| Compound | Space group | Case | Method | Remark | Result | lab value |
|---|---|---|---|---|---|---|
| MgRh2PtB | P4/mmm | - | AM05 | - | density of states within about 0.2 eV of the Fermi level 0.711 states/eV per atom | - |
| khatyrkite (Al2Cu) | - | - | GGA-PBEsol | - | bulk modulus 109 GPa | bulk modulus 117 GPa (powder, equation of state fit) |
| Fe2VAl | P4/mmm | - | r²SCAN | - | energy of formation -0.2 eV per atom | - |
| scheelite thorium orthogermanate(001) slab | - | - | band alignment in G0W0 (on r2SCAN's bands) | - | surface ionisation energy by G0W0 8.68 eV; surface electron affinity by G0W0 at the most stable face 1.53 eV | - |
| Co2B2O5 (cobalt pyroborate) | P-1 | (10-2) slab, O-terminated, with O and Co2B2O beneath | r2SCAN+U | - | surface energy 0.5 J/m² | - |
| CrTaO4 (chromium(III) tantalate) | I41md | - | r2SCAN+U | - | net moment 0.0 μB per atom | - |
| Ga2O3 | Pbcn | Al on Ga's site | HSE | - | transition level above valence band (+2/0) 0.82 eV; transition level below conduction band (+2/0) 3.48 eV | - |
| alpha-TiAu | - | Ge_Au defect, substituted fraction x = 1/16 | r²SCAN | - | density of states within about 0.4 eV of the Fermi level 0.538 states/eV per atom | - |
| C6H4Cu2N4S2 | P21/c | - | r2SCAN+rVV10 | - | energy above hull 268 meV/atom; cohesive energy 4.88 eV/atom; density 2.34 g/cm³ | - |
| Hg7Se6Te | R3m | pressure: 2 GPa | Stillinger-Weber (force field) | - | volume 28 Å³ per atom | - |
| CaHAsO4·H2O | Pbcn | Si on As's site | r2SCAN+rVV10 with HSE06 band edges | further charges may be stable | emission width at 300 K (electron capture at charge 0) 0.84 eV | - |
| AgMoO2(PO4) | P21/c | interstitial O | r2SCAN with HSE06 band edges | - | transition level above valence band (+2/+1) 0.64 eV; transition level below conduction band (+2/+1) 2.71 eV; transition level above valence band (+1/0) 0.95 eV; transition level below conduction band (+1/0) 2.40 eV; transition level above valence band (0/-2) 2.15 eV; transition level below conduction band (0/-2) 1.21 eV | - |
| Dy2Zn(SO4)2(TeO3)2 | P-1 | - | r²SCAN | - | electronic permittivity 3.31; ionic permittivity 5.84; refractive index 1.82; birefringence 0.105; reflectance below the gap 0.084; electronic polarisability 29.5 Å³ per formula unit | - |
| Ti4TaMn5 | P4/mmm | - | r²SCAN | - | Curie temperature 685 K; mean field temperature 970 K; Curie Weiss temperature 938 K | - |
| FrGdPo2 | R-3m | - | r2SCAN+rVV10 | - | net moment 0.0 μB per atom | - |
| MoCl3 | P-31c | at 300 K | r2SCAN+U+rVV10 | - | lattice thermal conductivity (a) 4.7 W/(m K); lattice thermal conductivity (b) 4.7 W/(m K); lattice thermal conductivity (c) 0.83 W/(m K) | - |
| (NH4)8Si(TeBr6)3Br6 | Pm-3m | - | HSE06+D3 | - | energy of formation -0.6 eV per atom | - |
| BaSiF6 (barium silicofluoride) | R-3m | +1% uniaxial deformation along [0001] | GGA-PBEsol | without LO-TO splitting | top optical phonon 697 cm⁻¹ | - |
| ZrRh2Au | P4/mmm | - | r2SCAN, from the Fermi surface | - | mean plasma frequency 4.26 eV | - |
| low-barium disilicate | - | - | HSE06, with r2SCAN's spin-orbit correction | - | calculated band gap in the photodiode 6.60 eV | - |
| 2H-carborundum | - | under +1.2% shear between [11-20] and [1-100] | Tersoff (force field) | - | energy relative to the unstrained cell 0.969 meV/atom; shear stress 2.567 GPa | - |
| BiNiRhO6 | P42nm | - | r2SCAN+U | - | hole mass (in the ab plane) 3.8 m_e; hole mass (along c) 11 m_e | - |
| LuIrSi | Pnma | - | r2SCAN+SOC | The undoped crystal's own electrons and holes change the coefficient by 10 μV/K or more up to 10²¹ per cm³ at 300 K, up to 10²¹ at 600 K and up to 10²¹ at 900 K, and the second set's often at heavier doping and lower temperature too. Those values, of which some even have their sign reversed, hang on the overlap, and on giving electrons and holes the same relaxation time. HSE06 gives these bands no gap | undoped Seebeck coefficient (a, 300 K) -26 μV/K; undoped Seebeck coefficient (a, 600 K) -44 μV/K; undoped Seebeck coefficient (a, 900 K) -55 μV/K; undoped Seebeck coefficient (b, 300 K) -11 μV/K; undoped Seebeck coefficient (b, 600 K) -17 μV/K; undoped Seebeck coefficient (b, 900 K) -19 μV/K | - |
| Mg2InAlF8 | C2/m | - | r²SCAN | has imaginary modes; without LO-TO splitting | top optical phonon 673 cm⁻¹ | - |
| BiTiWO6 | R3 | - | r²SCAN | - | width of the clear window above the lowest plasmon 1.85 eV; width of the hyperbolic range of photon energy 0.00 eV; chroma C* 16; lightness L* 40; redness a* -5; yellowness b* -15 | - |
| scheelite-type scandium orthovanadate | I41/a | - | r²SCAN | - | electron Frohlich coupling 3.88; electron polaron binding 319 meV; hole Frohlich coupling 3.21; hole polaron binding 260 meV | - |
| largely disordered HfTl/amorphous ZrO2, interfacial oxygen 4.5 nm⁻² | - | - | r2SCAN with HSE06 band edges | a learned potential made the glass; doubtful | hole barrier 4.191 eV | - |
| ScW2 | P63/mmc | - | r²SCAN | - | shear modulus 61.7 GPa; Young's modulus 167 GPa; Poisson ratio 0.35; density 12.4 g/cm³; hydrostatic bulk modulus 187 GPa; universal anisotropy index 0.14 | - |
| MgHg5S2Te4 | P3m1 | - | GGA-PBEsol | - | energy of formation -0.2 eV per atom | - |
| La4CuIn3 | P4/mmm | - | GGA-PBEsol | - | density of states within about 0.2 eV of the Fermi level 0.938 states/eV per atom | - |
| Zr2V2C3N | R-3m | - | PBEsol+DMFT | - | largest lasting moment of a d shell in the paramagnet 0.334 μB; largest instantaneous moment of a d shell 1.786 μB; mass enhancement of the quasiparticles 1.330 | - |
| KNa2BiBr6 | R3 | - | r²SCAN | - | hole mass (harmonic mean over directions) 3.085 m_e | - |